Simulation summary

Within r2SCAN with spin–orbit coupling, CB electrons in Mg2ZnF6 (space group Pnnm) is found to have a (S²σ/τ)_max at T = 600 K of 8.7 ×10¹⁰ W/(m K² s) and a (S²σ/τ)_max at T = 900 K of 16 ×10¹⁰ W/(m K² s).

Ba3La2MoO9 (space group P-3m1) was studied in r²SCAN, where its CBM effective mass equals 1.40 mₑ.

Experimentally, MgTa2O6 (P42/mnm) has a volume of 11.38 Å³/atom (diffraction). MgTa2O6 (space group Imm2) was studied in MACE-MPA-0 (machine-learned potential), where its volume per atom equals 12 Å^3/atom.

Within r²SCAN, Ba3Rh2RuO9 (space group R3m) (remark: has imaginary modes) is found to have a most negative vibrational frequency of the lattice of -28 1/cm.

Within r²SCAN, RhIr3 (space group Cmmm) is found to have a real relative permittivity (n² − k²) at 633 nm of -25 and an imaginary part of the dielectric constant at a wavelength of 633 nm of 38.

Within HSE06, interstitial Ca (Ca_i) in Ca3SiO (space group Imma) (remark: further charges may be stable) is found to have a (1+/2+) CTL above the VBM of 0.58 eV, a (1+/2+) CTL below the CBM of 0.01 eV, a (0/1+) CTL above the VBM of 0.59 eV and a donor ionization energy (0/1+) of 0.00 eV.

calcite-type GaBO3 (space group R-3c) was studied in Boltzmann equation in r2SCAN, where its ratio of coherence conductivity κc to total lattice thermal conductivity κL at 300 K (BTE with the r2SCAN functional) equals 2.00 %, its ratio of maximum to minimum directional lattice thermal conductivity at 300 K from the Boltzmann transport equation with the r2SCAN functional equals 1.04, its smallest eigenvalue of the κL tensor at 300 K (r2SCAN-BTE) equals 16.88 W/mK, its average relative linewidth ⟨Γ/ω⟩ at 300 K from the r2SCAN phonon Boltzmann equation equals 1.10 % and its lattice thermal conductivity (κxx + κyy + κzz)/3 at 300 K in r2SCAN equals 17.08 W/mK.

TaPd5Cu2 (space group I4/mmm) was studied in r²SCAN, where its dν/dP of the highest-wavenumber mode equals 2.9 cm-1/GPa, its −d ln ω_max/d ln V equals 2.51, its minimum of −∂ln ωi/∂ln V over modes with ωi ≥ 50 cm-1 equals 1.8 and its B0 equals 193 GPa.

Within r²SCAN, V3Rh4Pt (space group Pmma) is found to have a density of states at the Fermi level with spin-orbit coupling of 0.61 per eV per atom and a cohesion energy calculated with SO coupling of 5.44 eV atom⁻¹.

Sc4PAsBi2 (space group P2/m) was studied in LDA, where its DOS within ~0.2 eV of EF equals 0.294 states/eV per atom.

Within r²SCAN, CaLaMgZn (space group F-43m) is found to have an imaginary dielectric function ε2 (interband only) at 0.5 eV of 50, an imaginary dielectric function ε2 (interband only) at 0.75 eV of 32, an imaginary dielectric function ε2 (interband only) at 1 eV of 23, an imaginary dielectric function ε2 (interband only) at 1.25 eV of 18, an imaginary dielectric function ε2 (interband only) at 1.5 eV of 17 and an imaginary dielectric function ε2 (interband only) at 2 eV of 20.

Within r²SCAN, Ca3Al2As4 (space group C2/c) (T/K = 300) is found to have a 50% quantile of the κL-weighted phonon frequency distribution of 49 1/cm and a 90% quantile of the κL-weighted phonon frequency distribution of 161 1/cm.